NbGe2 (P6222) by PBEsol with the coupling to phonons => Sommerfeld coefficient γ 6.70 mJ/(mol K²) [experimental value: Sommerfeld coefficient 7.35 mJ/(mol K²) (by heat capacity, on a single crystal)]
niobium diboride (I41/amd, tetragonal) by PBEsol with the coupling to phonons => Sommerfeld coefficient γ 3.86 mJ/(mol K²) [experimental value: NbB2 (P6/mmm): Sommerfeld coefficient 2.22 mJ/(mol K²) (roughly, below 10 K, by relaxation calorimetry, on a polycrystal)]